Calculated properties

hexagonal V4AuAsN2 (space group P-6m2); PBEsol+DMFT; electronic specific-heat coefficient γ 18.392 mJ/(mol K²)
monoclinic MgIn2Ru3Co6C3 (space group C2/m); PBEsol+DMFT; electronic specific-heat coefficient γ 63.06 mJ/(mol K²)
trigonal CoNi3Cu2 (space group P-3m1); PBEsol+DMFT; electronic specific-heat coefficient γ 123.24 mJ/(mol K²)
orthorhombic VFe (space group Imma); PBEsol+DMFT; electronic specific-heat coefficient γ 10.834 mJ/(mol K²)
orthorhombic TaWV2S8 (space group Pmm2), under biaxial strain of +2.4% in the (010) plane, other dimensions fixed; PBEsol+DMFT; electronic specific-heat coefficient γ 34.07 mJ/(mol K²)
hexagonal ZrNbAl4 (space group P6/mmm); PBEsol+DMFT; electronic specific-heat coefficient γ 22.332 mJ/(mol K²)
WV3N4 (space group Pmm2); PBEsol+DMFT; electronic specific-heat coefficient γ 7.672 mJ/(mol K²)
(100) tetragonal Ni5Ga2Sb surface (space group I4/mmm), film thickness 3.7 Å; PBEsol+DMFT; electronic specific-heat coefficient γ 13.480 mJ/(mol K²)
hexagonal Mn3Ga (space group P63/mmc), at 6 gigapascals; PBEsol+DMFT (remark: not the ground state); electronic specific-heat coefficient γ 70.00 mJ/(mol K²) [measured: Mn3Ga (tetragonal DO22, I4/mmm) at ambient pressure: Sommerfeld coefficient = 19 mJ/(mol K²) (polycrystal, fit below 5 K, low-temperature specific heat)]
hexagonal ZrRuGa (space group P-62m); PBEsol+DMFT; electronic specific-heat coefficient γ 2.022 mJ/(mol K²)
ScHf2TiC4 (space group P2/m); PBEsol+DMFT; electronic specific-heat coefficient γ 5.416 mJ/(mol K²)
cubic Y2IrRh (space group Fm-3m); PBEsol+DMFT; electronic specific-heat coefficient γ 3.972 mJ/(mol K²)
tetragonal ScRh2Pt (space group P4/mmm); PBEsol+DMFT; electronic specific-heat coefficient γ 8.272 mJ/(mol K²)
monoclinic PdCo2AsTe (space group P21/m); PBEsol+DMFT; electronic specific-heat coefficient γ 7.180 mJ/(mol K²)
hexagonal CrAs2 (space group P63/mmc); PBEsol+DMFT; electronic specific-heat coefficient γ 1.650 mJ/(mol K²)
MgNi6As4 (space group P-6m2); PBEsol+DMFT; electronic specific-heat coefficient γ 16.02 mJ/(mol K²)
tetragonal CrCo2Ru (space group I-4m2); PBEsol+DMFT; electronic specific-heat coefficient γ 18.368 mJ/(mol K²)
1T-NbS2 (space group P-3m1), +2% uniaxial strain along [11-20]; PBEsol+DMFT; electronic specific-heat coefficient γ 5.514 mJ/(mol K²) [measured: unstrained NbS2 (2H, P63/mmc): Sommerfeld coefficient = 18 mJ/(mol K²) (approximate value)]
tetragonal MgCoNi2C (space group P4/mmm); PBEsol+DMFT; electronic specific-heat coefficient γ 11.190 mJ/(mol K²)
D019 Ni3In, -2.4% [1-100] uniaxial strain; PBEsol+DMFT; electronic specific-heat coefficient γ 25.336 mJ/(mol K²) [measured: Ni3In (P63/mmc): Sommerfeld coefficient = 51.6 mJ/(mol K²) (with the phonons' share taken from Ni₃Sn, at a low temperature, from the heat capacity, on a sintered polycrystal)]
orthorhombic Hf4TiPt3 (space group Cmmm), same cell size and shape as Ta4TiPt3; PBEsol+DMFT; electronic specific-heat coefficient γ 14.728 mJ/(mol K²)
tetragonal CuTiP2 (space group P4/nmm), same cell size and shape as CuZrP2; PBEsol+DMFT; electronic specific-heat coefficient γ 5.020 mJ/(mol K²)
(100) tetragonal CaTi2Ga4 surface (space group I4/mmm), film thickness 3.4 Å; PBEsol+DMFT; electronic specific-heat coefficient γ 20.223 mJ/(mol K²)
orthorhombic Co4CuAgAl2 (space group Cmmm), under biaxial strain of +3% in the (001) plane; PBEsol+DMFT; electronic specific-heat coefficient γ 128.72 mJ/(mol K²)